Calculated properties

D022 TaAl3 (I4/mmm), -2.4% biaxial strain in the (110) plane
functional: PET-OMAD-S (machine-learned potential)
volume: 15 Å^3/atom
experiment: unstrained TaAl3 (I4/mmm): volume = 15.75 Å³/atom (293 K, diffraction)

Rb$_{3}$LuGe$_{3}$O$_{9}$ (No. 19)
functional: r²SCAN
volume: 18 Å^3/atom

molybdenum (Mo), at 7.5 GPa
functional: WC
DOS near E$_{F}$ (about ±0.2 eV): 0.616 states/eV per atom
mean Fermi velocity ⟨v$_{F}$⟩: 8.172 10⁵ m/s
orientationally averaged unscreened plasma frequency: 9.142 eV
directionally averaged resistivity–mean free path product: 5.625 10⁻¹⁶ Ω m²
experiment: Mo (Im-3m): product of resistivity and mean free path = 7.7 10⁻¹⁶ Ω m² (film, 295 K, by Fuchs' model, Fuchs-Sondheimer fit of resistivity against thickness); Mo (Im-3m) at ambient pressure: plasma energy = 7.5 eV

Ga$_{2}$AlAs$_{2}$Sb (No. 119)
functional: rSCAN
average electron effective mass: 0.06 m_e

InGa$_{2}$N$_{3}$ (No. 156)
functional: GGA-PBEsol
remark: without LO-TO splitting
top zone-centre optical mode: 693 cm⁻¹

ilmenite sodium bismuthate (No. 148)
functional: r²SCAN with independent particles and r²SCAN's gap
high-frequency dielectric constant ε$_{∞}$ in the independent-particle approximation: 4.48
spread of the absorption onset energy E$_{onset}$ between polarisations: 0.12 eV

BaCo2O4 (I-4)
functional: r²SCAN+U
density: 4.66 g/cm3
ΔE vs. competing phases: 103 meV atom⁻¹

MgNiSb (No. 216), on the lattice of MgPdSb
functional: GGA-PBEsol
calculated band-gap energy: 0.0 eV

niobium carbide (NbC) (No. 187)
functional: PET-OMAD-S (machine-learned potential)
K$_{0}$: 261 GPa
experiment: NbC (Fm-3m): bulk modulus = 307 GPa (initial value from lattice parameter compression, shock-based marker pressure scale, high-pressure X-ray diffraction)

fluorite calcium fluoride, -1.5% biaxial strain in the (001) plane, other dimensions held
functional: GW (G0W0@PBE)
calculated band-gap energy: 10.7 eV
experiment: unstrained CaF2 (Fm-3m): band gap = 12.0 eV (approximate value)

Tl$_{2}$Ba$_{3}$Fe$_{3}$O$_{12}$ (No. 1)
functional: r²SCAN+U
ΔH$_{f}$: -1.8 eV atom⁻¹

TlFe$_{3}$Te$_{3}$ (No. 11)
functional: r²SCAN
ΔH$_{f}$: -0.1 eV atom⁻¹

CoNiGe$_{2}$ (No. 123), on the lattice of CoNiSi2
functional: GGA-PBEsol
calculated band-gap energy: 0.0 eV

Ti$_{10}$Al$_{3}$Ge$_{3}$ (No. 189)
functional: r²SCAN
ΔH$_{f}$: -0.5 eV atom⁻¹

Sr$_{2}$ZrSi$_{3}$O$_{10}$ (No. 2)
functional: r²SCAN
ΔH$_{f}$: -3.2 eV atom⁻¹

B32 LiZn
functional: r²SCAN
calculated band-gap energy: 0.0 eV

Cu2IO6 (P21212)
functional: r²SCAN
ΔH$_{f}$: -0.4 eV atom⁻¹

V$_{2}$Zn$_{4}$O (No. 164)
functional: r²SCAN
ΔE vs. competing phases: 55 meV atom⁻¹

LiCdSb (No. 216)
functional: r²SCAN
density: 5.36 g/cm3
ΔE vs. competing phases: -52 meV atom⁻¹
cohesive energy: 2.21 eV atom⁻¹

RbScSe2 (R-3m)
functional: r²SCAN+rVV10
volume: 27 Å^3/atom

Ti$_{5}$P$_{3}$ (No. 193)
functional: r²SCAN
ΔH$_{f}$: -1.2 eV atom⁻¹

L12 scandium trialuminide, at 5 GPa
functional: GGA-PBEsol
DOS near E$_{F}$ (about ±0.2 eV): 0.292 states/eV per atom
mean Fermi velocity ⟨v$_{F}$⟩: 8.003 10⁵ m/s
VRH shear modulus G: 85.63 GPa
E$_{VRH}$: 204.6 GPa
single-crystal elastic constant C11: 216.6 GPa
single-crystal elastic constant C12: 59.08 GPa
experiment: ScAl3 (L1_2, Pm-3m) at ambient pressure: Young's modulus = 166 GPa (298 K); ScAl3 (Pm-3m) at ambient pressure: shear modulus = 68 GPa

NdNi2P2 (I4/mmm, #139)
functional: r²SCAN
volume: 15 Å^3/atom

Te2GeO6 (P21/c), (010) surface, 6.9 Å film
functional: r²SCAN
calculated minimum direct band gap: 3.082 eV

ReBe$_{2}$ (No. 227)
functional: phonons alone in PBEsol, at 300 K
electron mean free path λ (300 K): 7.4 nm

NiBe4B (R3m)
functional: r²SCAN
total magnetic moment per atom: 0.0 μB/atom

TaGaN2 (P3m1)
functional: GGA-PBEsol
K$_{0}$: 198 GPa

CsMo$_{3}$S$_{3}$ (No. 176), wavelength: 633, thickness: 10
functional: PBE, for the best-conducting or the mean polarisation
ħω_p of the lowest plasmon (most conductive polarisation or polarisation average): 0.76 eV
ħω at interband Im ε = 1 (best-conducting or mean polarization): 1.90 eV

MnPdTe (No. 129)
functional: r²SCAN+rVV10
site magnetic moment (max.): 4.28 μ_B
spontaneous magnetization: 0.00 T
spin polarization ratio at the Fermi energy (absolute value): 0.0 %
energy change from FM to the most stable non-FM ordering: -71 meV per magnetic atom

InHf2N3 (R-3m)
functional: r²SCAN+rVV10
minimum plasma frequency over polarization directions: 1.32 eV
solar absorption efficiency of a flat surface: 64 %
LSPR quality factor −ε′/ε″ (λ = 633 nm): 0.00
reflectance at 633 nm: 36 %

La$_{3}$CrAs$_{5}$ (No. 193)
functional: r²SCAN
total magnetic moment per atom: 0.0 μB/atom

rock-salt calcium telluride (No. 225), +2% biaxial strain in the (001) plane
functional: r²SCAN
calculated band-gap energy: 2.1 eV
experiment: unstrained CaTe (Fm-3m): optical gap = 4.1 eV